Simulation summary

| Crystal | Symmetry | System | Theory | Remark | Volume [Å^3/atom] | experiment |
|---|---|---|---|---|---|---|
| B2 RuAl | Pm-3m | - | DFT (LDA) | - | 12.9 | volume 13.39 Å³/atom (diffraction) |
| NaAg2 | Fd-3m | - | DFT-PBEsol | - | 20.1 | volume 20.72 Å³/atom (diffraction) |
| tetragonal CoMn2O4 | - | - | r2SCAN+rVV10 | - | 10.5 | - |
| B1 S1 | R-3m | - | r2SCAN+rVV10 | - | 13.8 | - |
| Ni8Os6Be15 | Fm-3m | no spin | DFT-r2SCAN | - | 9.4 | - |
| Au1 Cs1 | P6_3/mmc | - | r2SCAN+rVV10 | - | 38.7 | Au1 Cs1 (Pm-3m): volume 38.71 Å³/atom (diffraction) |
| γ-TiAl | P4/mmm | - | DFT-r2SCAN | - | 16.1 | - |
| B4 Mg1 Tc1 | Immm | - | DFT-r2SCAN | - | 8.7 | - |
| In2 Nb1 Ti1 | P4/mmm | - | DFT-r2SCAN | - | 19.1 | - |
| Ge1 Si7 | R3m | - | DFT-PBEsol | - | 20.4 | - |
| VRh3Ir4 | P4/mmm | - | DFT-r2SCAN | - | 13.8 | - |
| Hf3TiN4 | Pm-3m | - | DFT-PBEsol | - | 10.9 | - |
| Cr2 Ge1 Na2 O6 | C2 | - | DFT-PBE | - | 11.3 | - |
| N1 O1 P1 | Ima2 | - | DFT-r2SCAN | - | 13.3 | - |
| alpha-Sn | Fd-3m | -1.6% uniaxial strain along [110] | AM05 | - | 35.0 | unstrained Sn (Fd-3m): volume 34.19 Å³/atom (diffraction) |
| Au1 Cd1 O6 Pb2 | Cmmm | - | DFT-PBEsol | - | 14.5 | - |
| CaNi2Si2 | I4/mmm | - | AM05 | - | 14.9 | - |
| Rb3TaO8 | I-42m | - | DFT (LDA) | - | 15.3 | volume 16.76 Å³/atom (diffraction) |
| fluorite-type PtGa2 | Fm-3m | - | MACE-MPA-0 (machine-learned potential) | - | 18.1 | volume 17.21 Å³/atom (diffraction) |
| Be1 Ni4 W1 | C2/m | - | DFT-r2SCAN | - | 11.0 | - |
| C2 Mo1 Si1 | P6_3mc | - | DFT-PBEsol | - | 11.5 | - |
| Hg3 Mg1 Te4 | P-43m | - | r2SCAN+rVV10 | - | 34.4 | - |
| LiNiH3 | Pm-3m | - | DFT-r2SCAN | - | 6.7 | - |
| KPdH2 | Cmcm | - | DFT-r2SCAN | - | 16.8 | - |
| LiAuSe | Cmcm | - | r2SCAN+rVV10 | - | 21.7 | - |
| beta-LiAl | Fd-3m | - | DFT-r2SCAN | - | 16.0 | - |
| Lu4 N2 O7 Zr2 | C2/m | - | DFT-HSE06 | - | 12.7 | - |
| Al1 Cu1 | P4/mmm | - | MACE-MPA-0 (machine-learned potential) | doubtful: it relaxed to a cell whose proportions differ from the given one's by over 8% | 13.4 | Al1 Cu1 (C2/m): volume 14.03 Å³/atom (diffraction) |
| Mg1 O3 Si1 | R-3c | - | PBEsol+D3(BJ) | - | 10.2 | Mg1 O3 Si1 (Pbca): volume 10.39 Å³/atom (diffraction) |
| Li2ZnGe3 | P3m1 | - | DFT-r2SCAN | - | 17.0 | - |
| Al1 As1 | - | +1.6% uniaxial strain along [001] | revPBE | - | 24.0 | unstrained Al1 As1 (F-43m): volume 22.67 Å³/atom (diffraction) |
| Al1 Mg1 Si1 | P4/nmm | - | DFT-PBE | - | 18.4 | - |